MS-B86bl gives In₂Ca₃Ge₄ [C2/m] an electronic DOS in a window of about ±0.2 eV centered on the Fermi energy of 0.181 states/eV per atom.
PBEsol+D3(BJ) predicts that Ga₂Zn₂AlBa [P3̄m1] has an atomic volume of 20.0 Å3/atom.
r²SCAN gives tetragonal Cu₃YBa₂O₆ (calculated at 300 K) a κ_L of 4.1 W m⁻¹ K⁻¹, a κ_lat without phonon-isotope scattering of 4.1 W m⁻¹ K⁻¹, a lattice thermal conductivity at a crystallite size of 100 nm of 3.2 W m⁻¹ K⁻¹, a thermal diffusivity α (lattice only) of 1.7 mm²/s, a volumetric heat capacity at constant volume of 2.40 MJ/(m³ K) and a heat-capacity-weighted anharmonic linewidth (% of frequency) of 3.2.
r²SCAN predicts that Li₂RbAsS₄ [I4̄2m] has a computed minimum direct band gap of 2.26 eV.
r²SCAN predicts that Ti₄MgNa₄Te₉ [P3m1] has a heat of formation of -0.97 eV per atom.
In experiments on BaSi2 (P-3m1) at ambient pressure, the volume is 25.20 Å³/atom (diffraction). PET-OMat-S (machine-learned potential) predicts that SrSi2-type BaSi₂ (at a pressure of 4.5 GPa) has an atomic volume of 24.0 Å3/atom.
r²SCAN gives NaCl-type MnN(100) (MnN termination above MnN) an outward shift δz of outer Mn atoms with respect to mid-slab of -0.07 Å and an outward shift δz of outer N atoms with respect to mid-slab of -0.07 Å.
r²SCAN predicts that Co₂SmB₂ [I4/mmm] has an unscreened Drude plasma energy of 4.17 eV, a smallest principal Drude plasma energy ħω_p of 3.77 eV, a lowest volume plasmon energy E_p of 14.34 eV, a solar energy absorption of an opaque layer of 47 %, a luminous transmittance T_lum for a 10 nm thin film of 30 % and a width of the energy range where the principal components of Re ε differ in sign of 0.00 eV.